| Compound | Symmetry | Case | experiment | Method | Remark | Result |
|---|---|---|---|---|---|---|
| monoclinic Ga₂S₃ | Cc | 600 K | - | r²SCAN | - | median MFP of heat-carrying phonons 43 nm; median phonon group velocity (heat-carrying modes) 2.5 km s⁻¹; thermal-conductivity-weighted median phonon lifetime 15 ps |
| Sc3MnRh4 | R-3m | - | - | r²SCAN | - | reflectance at 450 nm 38 %; reflectance at 550 nm 48 %; reflectance at 633 nm 57 %; reflectance at 650 nm 59 % |
| LiZnAs | P63mc | - | - | PBEsol | - | bulk modulus K 63 GPa |
| Rb5Se3 | I4/m | - | - | r2SCAN+rVV10 shifted to the HSE06 gap | - | refractive index in the long-wavelength limit 1.93; electronic part of the relative permittivity (ε_el) 3.73; n(589 nm) 2.01; birefringence Δn at long wavelengths 0.092; birefringence value (Δn) at λ = 589 nm 0.122; absorption threshold for vertical transitions at α = 1 μm⁻¹ 3.42 eV |
| In₂Si₂O₇ (110) covered by ScPt₃ (100) | - | - | - | r2SCAN+rVV10 | - | shortest interfacial contact distance 2.06 angstrom; interfacial dipole 0.14 eV |
| PaHCl2 | P63/mmc | - | - | r2SCAN+rVV10 | - | magnitude of e²qQ/h at the Cl site 1.19 MHz; Cl NQR frequency ν_NQR (highest line) 0.597 MHz |
| CuAl3Se5 | P1 | holes | - | r2SCAN with spin–orbit coupling | - | Seebeck coefficient α for a doping density of 1e+18/cm³ at 600 K 752 uV/K; Seebeck coefficient α for a doping density of 1e+19/cm³ at 600 K 554 uV/K; Seebeck coefficient α for a doping density of 1e+20/cm³ at 600 K 358 uV/K; Seebeck coefficient α for a doping density of 1e+21/cm³ at 600 K 175 uV/K |
| hexagonal AuPdSr₂As₂ | P6̄m2 | - | - | r²SCAN | - | computed band-gap energy (incl. SOC) 0.00 eV |
| tetragonal ScLa₄Sb₅ | I4/mmm | - | - | r2SCAN+rVV10 | - | nearest-neighbour bond length d(Sc–Sb) 3.00 angstrom; nearest-neighbour bond length d(La–Sb) 3.12 angstrom |
| single-layer Sb₂Te₃ on a RhTe₂ electrode | - | - | - | r2SCAN+rVV10 | - | work of separation without relaxation 0.339 J/m²; interlayer spacing at the contact 3.311 angstrom; work function Φ of the contact 5.059 eV; VL shift on addition of the two-dimensional layer -0.355 eV |
| W3MoS2Se6 | P3m1 | -0.75% biaxial strain in the (0001) plane | - | r2SCAN+D3(BJ) | - | volume 20 Å³/atom |
| monoclinic WRe₃Te₂S₂Se₄ | Pm | - | - | revTPSS | - | density of states within about 0.4 eV of the Fermi energy 0.381 states/eV per atom |
| TiAu2Zn2 | Cmcm | (010) surface, 8.6 Å film | - | vdW-DF-cx | - | density of states within about 0.2 eV of the Fermi energy 0.678 states/eV per atom |
| Cmcm Hf3AlN(001) on Fd-3m C(100), fit 3 | - | - | - | r2SCAN+rVV10 with HSE06 band edges | this method failed a lab check: a barrier's change between two metals on one substrate | Schottky barrier Φ_n 4.17 eV; Schottky barrier Φ_p 1.13 eV |
| hexagonal FeS | P6̄m2 | - | FeS (P-62c): volume 15.09 Å³/atom (diffraction) | MS1 | not the ground state; doubtful | volume 15 Å³/atom |
| MoSSe | - | sheet | - | r²SCAN | - | lattice constant a 3.250 angstrom; thickness between the outermost atoms 3.207 angstrom |
| orthorhombic Rh₅NiSc₆ | Immm | - | - | r²SCAN | - | spectral width of the hyperbolic regime 0.00 eV; average imaginary part of the interband relative permittivity (800–2500 nm) 31 |
| rhombohedral BiKSeTe | R3m | (112̄0)-oriented surface, film thickness 4.4 Å | - | HISS+SOC | - | surface electron affinity 2.9 eV |
| tetragonal AuFeNb₂ | P4/mmm | - | - | r²SCAN | - | density of states at the Fermi level with spin-orbit coupling 0.82 per eV per atom |
| tetragonal Al₄NiCo₂Ru | P4/mmm | +2.4% biaxial strain parallel to (100), zero out-of-plane strain | - | HSE06 | - | density of states within about 0.2 eV of the Fermi energy 0.225 states/eV per atom; spin polarization around the Fermi energy 10.08 %; largest atomic spin magnetic moment 1.361 μB |
| orthorhombic HgKI₃ | Pna2₁ | - | - | r2SCAN+rVV10 | - | magnetic moment per atom 0.0 μB/atom |
| C9H9NO5S | P-1 | - | - | r2SCAN+rVV10 | - | mean Bader basin volume V_Bader of C 9.9 Å³; mean Bader basin volume V_Bader of H 4.5 Å³; mean Bader basin volume V_Bader of O 17.0 Å³; mean Bader basin volume V_Bader of N 12.6 Å³; mean Bader basin volume V_Bader of S 3.9 Å³ |
| tetragonal Zn₉Au₂Sr | I4₁/amd | - | - | r²SCAN | - | reflectance at 450 nm 66 %; reflectance at 550 nm 67 %; reflectance at 633 nm 67 %; reflectance at 650 nm 68 % |
| ScNiRhSn | F-43m | - | - | r²SCAN | - | size of the spin moment per nickel atom with spin-orbit interaction included 0.31 μB |
| monoclinic InTaP₂O₈ | C2/m | electrons in the conduction band | - | HSE06 with spin–orbit coupling | - | Seebeck coefficient α for a doping density of 1e+18/cm³ at 600 K -704 uV/K; Seebeck coefficient α for a doping density of 1e+19/cm³ at 600 K -506 uV/K; Seebeck coefficient α for a doping density of 1e+20/cm³ at 600 K -310 uV/K; Seebeck coefficient α for a doping density of 1e+21/cm³ at 600 K -126 uV/K |
| orthorhombic In₃IrMgLa | Pmma | - | - | r²SCAN | - | mean Bader basin volume V_Bader of La 24.4 Å³; mean Bader basin volume V_Bader of Mg 6.5 Å³; mean Bader basin volume V_Bader of Ir 28.9 Å³; mean Bader basin volume V_Bader of In 26.0 Å³ |
| monoclinic Au₃I₂ClBr₆ | C2/m | - | - | PBEsol | without LO-TO splitting | highest optical phonon frequency at Γ 189 cm^-1 |
| tetragonal BiAg₂LaO₂S₂ | P4mm | - | - | r²SCAN | - | electron Fröhlich coupling constant 1.30; electron polaron binding energy 42 meV; electron polaron mass 0.34 m₀; average LO phonon energy 32 meV |
| monoclinic BiCu₅ | C2/m | - | - | sX-LDA | - | density of states within about 0.2 eV of the Fermi energy 0.193 states/eV per atom |
| tetragonal Ga₂CuSe₄ | I4̄2m | - | - | r²SCAN | - | volume 23 Å³/atom |
| rhombohedral AuLaO | R3̄m | - | - | r²SCAN | - | Pugh's ductility index (B/G) 2.70; longitudinal sound velocity v_L 3.74 km s⁻¹; transverse speed of sound 1.87 km s⁻¹; average sound velocity 2.09 km s⁻¹; T_Debye 225 K; minimal lattice thermal conductivity (k_min) 0.54 W m⁻¹ K⁻¹ |
| monoclinic Rh₄TiHf₂As₄ | Pm | - | - | r²SCAN | - | DOS(E_F) 0.70 per eV per atom |